Computed values

| Compound | Symmetry | System | experiment | Method | Remark | Result |
|---|---|---|---|---|---|---|
| A-site-ordered perovskite CaCu3Mn4O12 | - | (1 0 0) surface, top layer 2 O, then 2 O and 4 Mn and, on the other side, top layer CaCu3O4, then 2 O | - | DFT-r2SCAN | - | average surface energy of the two slab faces 1.51 J/m2; occupied surface-state energy relative to the VBM 0.23 eV; mean direction-averaged surface stress (tensile positive) 0.1 N/m |
| SrMg2Ga | P4/nmm, tetragonal | - | - | DFT-r2SCAN | - | small-sphere absorption in water over the 400–700 nm range 21 μm²/μm³; small-sphere absorption in water over the 700–1350 nm range 3.9 μm²/μm³ |
| BaCu2SnS4 (barium copper tin sulfide) | P3121, trigonal | (0001) surface, top layer a half-occupied layer of Ba, then S, from the bulk band edges | BaCu2SnS4 (P3121): surface electron affinity = 3.28 eV (film, UPS and inverse photoemission) | DFT-HSE06 | - | E_vac − E_CBM 2.42 eV |
| LiAlS2 | R3m | - | - | TASK | - | hole effective mass mh* harmonically averaged over directions 0.849 m0 |
| Sc7CBr12 | R3, rhombohedral | - | - | DFT-HSE06 | - | maximum magnitude of the atomic-sphere moment μ(Sc) 0.38 Bohr magnetons |
| SmCuP2 | I4/mmm | (101) surface, ending in half a plane of P over P and Cu | - | DFT-r2SCAN | - | out-of-plane displacement of outer phosphorus atoms (positive away from the slab centre) -0.32 Å |
| K2Sc2NpO6 | C2/m | - | - | DFT-r2SCAN | - | shortest Sc–O bond length 2.12 Å; shortest Np–O bond length 2.22 Å; shortest K–O bond length 2.71 Å |
| beta-gallium sesquioxide | - | defect pair of a substitutional indium impurity at the gallium site and a substitutional calcium impurity at the gallium site | - | DFT-HSE06 | - | association energy for Ca_{Ga}^+ + In_{Ga}^0 -> (Ca_{Ga}-In_{Ga})^+ (positive if bound) 0.05 eV; association energy for Ca_{Ga}^0 + In_{Ga}^0 -> (Ca_{Ga}-In_{Ga})^0 (positive if bound) 0.03 eV; association energy for Ca_{Ga}^- + In_{Ga}^0 -> (Ca_{Ga}-In_{Ga})^- (positive if bound) 0.02 eV |
| CuWxMo1−xO4 (x = 0.625) | P-1, triclinic | randomly mixed alloy | - | DFT-r2SCAN | - | mean magnitude of ms(Cu) inside atomic spheres 0.67 Bohr magnetons; mean magnitude of ms(O) inside atomic spheres 0.05 Bohr magnetons |
| non-crystalline Si0.64Al0.36OxNy (N/(N+O) = 0.52) | - | - | - | r2SCAN+rVV10 | a learned potential made the glass | density 2.92 g cm⁻³ |
| LaOBr(001) covered by Pt3Sn(111) | - | - | - | r2SCAN+rVV10 with HSE06 band edges | - | n-type SBH 2.11 eV |
| Re(0001) on Si3N4(0001) (β-silicon nitride structure) | - | - | - | r2SCAN+rVV10 | this method failed its lab check | interfacial work of separation 3.30 J/m2; interfacial work of adhesion (bounded above by 2γ of the metal) 3.30 J/m2; Young's contact angle 88 ° |
| SnTeSe | C2/m | at 600 K | - | r2SCAN+rVV10 | - | median group velocity of heat-carrying phonons along the direction of highest thermal conductivity 1.7 km/s; median lifetime of the phonons responsible for heat conduction along the easiest heat-flow direction 3.9 ps |
| MnPt6Zn | P4/mmm | - | - | r2SCAN + SOC | - | anisotropy constant K -1.69 MJ/m³; magneto-crystalline anisotropy energy E_MCA -1.2 meV per magnetic atom; spin magnetization 0.43 T |
| CdZnSn2As4 | I-4, tetragonal | - | - | r2SCAN + SOC | The undoped crystal's own electrons and holes change the coefficient by 10 μV/K or more up to 10¹⁸ per cm³ at 300 K, up to 10¹⁹ at 600 K and up to 10²⁰ at 900 K, and the second set's often at heavier doping and lower temperature too. Those values, of which some even have their sign reversed, hang on the gap, and on giving electrons and holes the same relaxation time. r2SCAN usually makes a gap too narrow. HSE06 gives these bands a gap of 0.45 eV | thermoelectric power of the undoped crystal at 300 K -113 μV/K; thermoelectric power of the undoped crystal at 600 K -82 μV/K; thermoelectric power of the undoped crystal at 900 K -69 μV/K |
| Zn2SiGeSe6 | R3, rhombohedral | +1.5% uniaxial deformation along [0001], cell otherwise fixed | - | r2SCAN+D3(BJ) | - | lowest optical phonon frequency at Γ (imaginary shown as negative) 63.91 1/cm |
| chalcopyrite lithium gallium ditelluride | - | - | - | r2SCAN+rVV10 and r2SCAN | - | phonon frequency ω of the mode with the highest Raman intensity 120 1/cm; percentage of the total Raman spectral area in the strongest line 48; scattering efficiency of the strongest Raman line 2200 ×10⁻⁹ per cm per sr; total Raman scattering efficiency S 4700 ×10⁻⁹ per cm per sr; average ion-clamped dielectric constant 6.66 |
| Li2Nb2SeTe3 | P3m1, trigonal | under 4 GPa | - | CHGNet 0.3.0 (machine-learned potential) | - | compression modulus 59 GPa |
| YZrAg | Cmcm, orthorhombic | - | - | DFT-r2SCAN | - | atomic volume 23.8 Å3/atom |
| zircon-type hafnium(IV) silicate | - | Ni_{i} diffusion, +2 charge state, unpaired electrons: 2 | - | RPA+ on HSE06's orbitals | this method missed its lab check | E_mig for diffusion along [0 0 1] 0.79 eV |
| Cu3AuF8 | P-1 | - | - | r2SCAN+U | - | E above hull 65 meV per atom; density 5.65 g cm⁻³; ΔHf (incl. SOC) -1.613 eV atom⁻¹ |
| GdLaCuO4 | I4/mmm, tetragonal | randomly mixed alloy | - | DFT-r2SCAN | - | enthalpy of formation -2.87 eV atom⁻¹ |
| CoMoF6 | R-3, rhombohedral | - | - | r2SCAN+U | - | average electron effective mass 7.90 m0 |
| Li2ZnSnS4 | I-42m, tetragonal | - | - | PET-OMAD-S (machine-learned potential) | - | atomic volume 20.7 Å3/atom |